Simulation summary

formula & symmetry & case & method & aqueous decomposition free energy ΔG$_{pbx}$ at 0 V and pH 7 [eV atom⁻¹] & fraction of non-O, non-H atoms dissolved or released as gas at pH 7 and 0 V [%] \\
\hline
monoclinic Co$_4$Al$_{13}$ & #12 & pH: 7 & a Pourbaix diagram (r2SCAN, with tabulated energies of ions and oxides) & 3.16 & 24 \\